Simulation summary

Q: What does HSE06 give for Bi1 F5 (space group I4/m)?
A: The cell volume per atom is 18 A^3/atom.
Experimentally, it has a volume of 15.26 Å³/atom (diffraction).

Task: estimate the r2SCAN result for Dy1 Ni1 Os1 Si2 (space group P4/nmm).
Answer: cell volume per atom 16 A^3/atom

Task: estimate the r2SCAN result for Cu1 La1 Zn4 (space group P-6m2).
Answer: cell volume per atom 17 A^3/atom

Q: What does r2SCAN+rVV10 give for Br4 Cl2 Cs2 Pd1 (space group I4/mmm)?
A: The cell volume per atom is 32 A^3/atom.

Q: What does r2SCAN give for wurtzite SiC (at 4 GPa)?
A: The cell volume per atom is 10 A^3/atom.
When SiC (P63mc) at ambient pressure is measured, the volume is 10.34 Å³/atom (diffraction).

Q: What does optB86b-vdW give for B2 H6 (space group C2/m)?
A: The cell volume per atom is 9 A^3/atom.
In the lab, B2 H6 (P21/c) shows a volume of 9.92 Å³/atom (diffraction).

Q: What does r2SCAN give for Bi2 Br4 Hg1 Se2 (space group C2/m)?
A: The cell volume per atom is 30 A^3/atom.

Q: What does GFN1-xTB (tight binding) give for zinc-blende AlAs?
A: The cell volume per atom is 22 A^3/atom.
When it is measured, the volume is 22.67 Å³/atom (diffraction).

Task: estimate the LDA result for NbIrSn (space group F-43m).
Answer: cell volume per atom 19 A^3/atom

Q: What does PBE give for α-Sn (space group Fd-3m) (+1.5% biaxial strain in the (001) plane)?
A: The cell volume per atom is 37 A^3/atom.
Measurements on unstrained Sn (Fd-3m) find a volume of 34.19 Å³/atom (diffraction).

Task: estimate the HSE06 result for Li1 Lu2 O6 Sb1 (space group P1).
Answer: cell volume per atom 13 A^3/atom

Task: estimate the r2SCAN result for Ni3 Pd5 (space group P4/mmm).
Answer: cell volume per atom 13 A^3/atom